Crystal	Symmetry	Case	Functional	Remark	Result	experimental value
BN (boron nitride)	P6₃/mmc	-	the Bethe-Salpeter equation (on r2SCAN's bands)	-	total oscillator strength density of the lowest-lying bright exciton 15.78 per nm³; exciton singlet–triplet splitting 97.7 meV; oscillator strength of the first bright exciton along its strongest polarization direction 23.7 per nm³; BSE-calculated electron–hole binding energy of the lowest-lying spin-singlet exciton 0.841 eV; E(first bright exciton) − E(S_1) 122 meV; offset above S_1 of the lowest singlet exciton that is not optically dark 122 meV	exciton binding energy 149 meV (hBN, single crystal, optical absorption and cathodoluminescence)
Hg2SiSBr3	P-1	-	r2SCAN+rVV10	-	D_calc 5.67 g/cc; signed distance to the hull of all other phases (positive above) 57 meV per atom; cohesive energy 2.54 eV per atom	-
corundum-type gallium(III) oxide	-	-	PBE	-	hole effective mass (harmonic mean over directions) 1.416 m_e	-
Pt₂SnY	Fm3̄m	(111)-oriented surface	r²SCAN	-	γ_surf 0.9 J m⁻²	-
AlAsIn₃P₃	Pm	neutral P on the As site, 32-atom host supercell, chemical potentials taken from the elemental phases	LDA	doubtful: it includes the strain energy of another functional's geometry	defect formation energy 0.0 eV	-
FeIr₄Mn	P4/mmm	-	PBE	-	volume 14 Å³/atom	-
CuSnY	P6₃mc	-	r²SCAN	-	D_calc 6.98 g/cc; cohesive energy 4.43 eV per atom; Fermi-level density of states 0.12 per eV per atom	-
murdochite-type MnNi₆O₈	-	uniaxial strain ∥ [110]: -1%	PBE	not the ground state	volume 10 Å³/atom	unstrained MnNi6O8 (Fm-3m): volume 9.60 Å³/atom (diffraction)
Ca₄FeO₅	R3̄m	-	r2SCAN+U+rVV10	-	D_calc 3.84 g/cc; signed distance to the hull of all other phases (positive above) 22 meV per atom	-
zinc-blende aluminum phosphide	-	(001) in-plane biaxial strain of +2.4%, no out-of-plane cell relaxation	PET-MAD-S 1.6 (machine-learned potential)	-	strain energy per atom 12.66 meV per atom; mean biaxial stress (tension positive) 3.938 GPa	-
GaHKSb	P3m1	temperature: 300, bands: hse06, carriers: electrons, doping: 19	derived from HSE06 and from r2SCAN's bands fitted to HSE06's (with spin-orbit coupling)	-	calculated fundamental gap including spin–orbit effects 1.28 eV	-
Cd₂Se₄Sn	Imma	-	r2SCAN+rVV10	-	formation energy from the elements -0.6 eV per atom	-
CaCl₂HgO	C2/m	-	r2SCAN+rVV10	-	G 12.8 GPa; elastic modulus 34.5 GPa	-
K₃P₇S₁₉	P1	-	r²SCAN	-	D_calc 2.12 g/cc; signed distance to the hull of all other phases (positive above) 40 meV per atom; cohesive energy 3.30 eV per atom	-
CsCl-type AuGd	-	-	PBE	-	formation energy from the elements -0.8 eV per atom	-
HgCl₂ (mercury(II) chloride)	Pnma	-	r2SCAN+rVV10	-	maximum zone-center phonon frequency without the nonanalytic correction 373 cm⁻¹; wavenumber of the most intense Raman band 304 cm⁻¹; dS/dΩ of the strongest Raman line with ω > 50 cm⁻¹ 1184.6 10⁻⁹ per cm and steradian; total Raman scattering efficiency above 50 cm⁻¹ (excluding LO modes) 2296.5 10⁻⁹ per cm and steradian; integrated intensity of the strongest Raman peak relative to the total above 50 cm⁻¹ (LO modes excluded) 52 %	-
Bi₂SSeTe	R3m	nanosheet, 2L	PBE+D3(BJ)	-	cleavage energy E_cl 0.4 J m⁻²	-
AlO₆SbSr₂	I4/m	-	r²SCAN	-	D_calc 5.94 g/cc; signed distance to the hull of all other phases (positive above) -28 meV per atom; cohesive energy 5.46 eV per atom	-
HfHgSe₂	R3̄m	-	r²SCAN	-	formation energy from the elements -1.1 eV per atom	-
LiSe₄Ta₂	P3̄m1	-	PBE+D3	-	calculated E_gap 0.0 eV	-
MoTcZn	P4/nmm	treated as non-magnetic	r²SCAN	-	formation energy from the elements 0.1 eV per atom	-
rhombohedral molybdenum disulphide	-	sheared by +2.25% between the [0001] and [112̄0] axes	GFN1-xTB (tight binding)	doubtful: it relaxed to a cell whose proportions differ from the given one's by over 8%	hole effective mass (harmonic mean over directions) 0.990 m_e; strain energy per atom 0.252 meV per atom; τ 0.194 GPa	unstrained MoS2 (2H, P63/mmc): hole mass 0.8 m_e (in the basal plane, 20 K, ARPES)
H₃MnNSe	P2₁/m	-	r2SCAN+rVV10	-	net spin moment 0.0 Bohr magnetons per atom	-
AsV₉	R3̄m	-	PBEsol	-	net spin moment 0.0 Bohr magnetons per atom	-